* cubic In₃GaO₆ (No. 206), Co_Ga defect: r2SCAN with HSE06 band edges zero-phonon line (ZPL) for electron capture at q = +1 1.51 eV, structural relaxation energy after a defect of charge +1 captures an electron 0.56 eV, average phonon energy ⟨ħω⟩ for electron trapping at a defect of charge +1 64 meV, lower limit of the Huang-Rhys parameter for electron capture at q = +1 8.6
* orthorhombic BaAu₂SnS₄ (No. 23): HSE06 + spin-orbit coupling undoped thermopower at 900 K with ∇T along a -481 uV/K, Sb (undoped, 900 K) 258 uV/K, Seebeck coefficient along c at zero doping and T = 900 K 1 uV/K
* orthorhombic Ti₃SnC (No. 63), V_Sn⁰ defect, μ_Sn at the Sn-rich limit: r2SCAN meta-GGA unrelaxed defect formation energy 3.35 eV, change in net magnetisation 0.0 Bohr magnetons
* trigonal Sr₄Ni₃O₉ (No. 150): r2SCAN meta-GGA ρ 5.57 g/cm³, formation energy ΔEcp relative to the most competing phases 2 meV per atom, cohesive energy Ec 5.05 eV/atom
* PtCoO₂ (0001) on Ti₃InN (111), coincidence cell 4: r2SCAN+rVV10 work of interfacial separation 6.81 J/m², shortest nearest-neighbor distance across the interface 2.32 Å, contact potential across the interface 0.582 eV
* orthorhombic CaYCuSeS₂ (No. 63): r2SCAN shifted to the HSE06 gap n∞ 2.48, high-frequency dielectric constant 6.15, RI at 589 nm 2.65, long-wavelength refractive-index anisotropy 0.064, refractive-index anisotropy at 589 nm 0.069, E_onset (direct absorption, α = 1/μm) 2.73 eV
* hexagonal Zn₃N₂ (No. 194): HSE06 hybrid DFT computed electronic band gap 0.51 eV; vs measured: Zn3N2 (Ia-3): optical gap = 1.28 eV (film, optical transmission)
* orthorhombic CaGd₂O₄ (No. 62): r2SCAN meta-GGA B/G 1.74, longitudinal elastic wave velocity (vl) 4.95 km/s, sound velocity vT (shear mode) 2.82 km/s, mean sound speed 3.14 km/s, Debye temperature 386 K, κL,min 1.0 W m⁻¹ K⁻¹